First-principles data

Compound  Space group  Case  Method  Remark  Result  experiment
In₃(PO₄)₂  #220  -  DFT (r2SCAN)  -  bulk modulus K 74 GPa  -
Mn2Ni2IrPtAl2  P-4m2  -  DFT (r2SCAN)  -  average volume per atom 13.3 A^3/atom  -
Fm-3m SrTe(100) on P42/mmc PtS(001)  -  -  r2SCAN+rVV10 with HSE06 band edges  -  valence-band edge of SrTe above that of PtS 0.506 eV; conduction-band edge of SrTe above that of PtS 1.14 eV  -
Ba₈Cr₃N₈  #12  -  DFT (r2SCAN)  -  bulk modulus K 48 GPa  -
potassium chromium(III) sulfate  #12  -  r2SCAN+U  -  bulk modulus K 42 GPa  -
Ba3AlAs3  Cmce  at 300 K  r2SCAN+rVV10  -  size of cubic forces relative to harmonic forces in per cent for classical thermal motion 20; Γ_4ph as a percentage of Γ_total for heat-carrying phonons 5; tunnelling contribution as a percentage of thermal conductivity 15  -
Tl3WF7  R3m  -  r2SCAN+U  -  ratio of bulk modulus to shear modulus 3.72; v_l 2.40 km/s; v_t 1.07 km/s; mean acoustic wave velocity 1.20 km/s; Debye temperature (Θ_D) 135 K; κ_L,min 0.36 W/mK  -
TlCeMo₂O₈  #164  -  r2SCAN+U  -  electric field gradient V_zz at Tl -10.7 ×10²¹ V/m²; (V_xx − V_yy)/V_zz at the Tl site 0.00; electric field gradient V_zz at Mo 0.00 ×10²¹ V/m²  -
Rb₃Ce₂PuTe₆  #12  -  hybrid DFT (HSE06)  -  calculated band-gap energy 2.00 eV  -
NaAgAs  #44  -  anisotropic Eliashberg theory in r2SCAN  -  T_c (anisotropic Eliashberg, r2SCAN, any SOC correction included) 0.0 K  -
Zn2InRuO6  C2/c  -  DFT (r2SCAN)  -  magnetic moment 0.00 μB/atom  -
Ca₂Au₃ZnGe₄  #115  -  DFT (r2SCAN)  -  reflectivity for light of wavelength 450 nm 48 %; reflectivity for light of wavelength 550 nm 45 %; reflectivity for light of wavelength 633 nm 47 %; reflectivity for light of wavelength 650 nm 47 %  -
BaCu₂(AsO₄)₂  #2  -  r2SCAN+U  -  average volume per atom 14.8 A^3/atom  BaCu2(AsO4)2 (P21/c): volume 13.88 Å³/atom (diffraction)
Nb2W8Mo  C2/m  -  DFT (r2SCAN)  -  shortest W–W bond length 2.72 Å; nearest-neighbour W–Mo distance 2.73 Å; nearest-neighbour Nb–W distance 2.76 Å  -
Cs₅Co₉CuAs₁₀  #82  double counting: fixed, bands: r2scan, kelvin: 600, wavelength: 5000  r2SCAN+DMFT at 600 K with no U on the anions and a fixed double counting, paramagnetic, from the conductivity under 0.5 eV  -  DMFT plasma frequency from the optical conductivity below 0.5 eV 3.15 eV  -
Li3Nd2SmTe6  C2/m  -  hybrid DFT (HSE06)  4f levels left out  calculated smallest direct band-gap energy E_g,dir 2.03 eV; calculated band-gap energy (incl. SOC) 1.09 eV; calculated smallest direct gap including spin–orbit coupling (SOC) 1.96 eV  -
cubic Ar(110)/orthorhombic Y₃TaO₇(100), coincidence cell 3  -  -  r2SCAN+rVV10  -  work of separation (WoS) 0.185 J m⁻²; shortest interatomic distance across the interface 3.12 Å; potential step due to the interface dipole -0.373 eV  -
Pt₅Sn  #12  -  DFT (r2SCAN)  -  spectral width of the hyperbolic regime 0.00 eV; absorptive part ε_2 of the interband dielectric function averaged from 800 to 2500 nm 55  -
Li₂CoGeS₄  #7  -  r2SCAN shifted to the HSE06 gap  -  n_∞ 2.15; high-frequency dielectric constant 4.64; RI at 589 nm 2.24; long-wavelength Δn 0.028; birefringence at 589 nm 0.037; Abbe number 17  -
Li₄Y₃ThS₈  #166  -  DFT (r2SCAN)  -  bare plasma frequency ω_pl 2.35 eV; Fermi-surface rms average of v_F 4.38 ×10⁵ m/s; ρ_0 × λ 39.5 ×10⁻¹⁶ Ω m²; ħω_p,min 2.18 eV; maximum Drude plasma frequency 2.43 eV; ρ_0λ along the best axis 37.8 ×10⁻¹⁶ Ω m²  -
AgRuF₅  #15  -  DFT (r2SCAN)  -  average electron effective mass 41.00 m_0  -
Sc₃Cu₂Ga₇  #166  -  DFT (r2SCAN)  -  N(E_F) 0.31 per eV per atom  -
Y2Cu2O2SeS  P4mm  -  DFT (r2SCAN)  -  mean phonon frequency ⟨ω⟩ for Y atoms 177 cm⁻¹; mean phonon frequency ⟨ω⟩ for Cu atoms 92 cm⁻¹; mean phonon frequency ⟨ω⟩ for O atoms 442 cm⁻¹; mean phonon frequency ⟨ω⟩ for Se atoms 136 cm⁻¹; mean phonon frequency ⟨ω⟩ for S atoms 229 cm⁻¹  -
Mn₂FeGa  #225  -  DFT (r2SCAN)  -  imaginary part of the dielectric constant due to interband transitions at 0.5 eV 73; imaginary part of the dielectric constant due to interband transitions at 0.75 eV 43; imaginary part of the dielectric constant due to interband transitions at 1 eV 42; imaginary part of the dielectric constant due to interband transitions at 1.25 eV 33; imaginary part of the dielectric constant due to interband transitions at 1.5 eV 23; imaginary part of the dielectric constant due to interband transitions at 2 eV 17  -
Sc₂ZrRh₅Si₂  #127  -  DFT (r2SCAN)  -  nearest-neighbour Rh–Si distance 2.38 Å; nearest-neighbour Sc–Si distance 2.71 Å; nearest-neighbour Zr–Rh distance 2.76 Å  -
Pb₃CdSSe₃  #44  biaxially strained by +1% in the (001) plane  r2SCAN+rVV10  -  strain energy per atom 2.304 meV per atom; average in-plane stress (tensile positive) 1.344 GPa  -
CaFeTi(PO4)3  R3c  at 300 K  r2SCAN+U  -  ρc_v 2.13 MJ/(m³ K)  -
amorphous In70Ge24Zr6 oxide  -  -  r2SCAN with HSE06's shift  a learned potential made the glass  refractive index at a wavelength of 633 nm 2.028  -
ordered Cd₀.₅Hg₀.₅Se₀.₂₅Te₀.₇₅  #156  (4,4) superlattice  Stillinger-Weber (force field)  -  average volume per atom 32.3 A^3/atom  -
Mo₃Al₂GaSb₃  #42  -  MACE-MPA-0 (machine-learned potential)  -  bulk modulus K 156 GPa  -
α-tantalum hemicarbide  #164  biaxially strained by -1.5% in the (101̄0) plane  DFT (r2SCAN)  doubtful  Fermi velocity averaged over the Fermi surface 4.538 10⁵ m/s  -
Mn₂HfS₄  #91  -  DFT (r2SCAN)  -  mean Bader charge on manganese atoms 1.27 e; mean Bader charge on hafnium atoms 2.28 e; mean Bader charge on sulfur atoms -1.21 e  -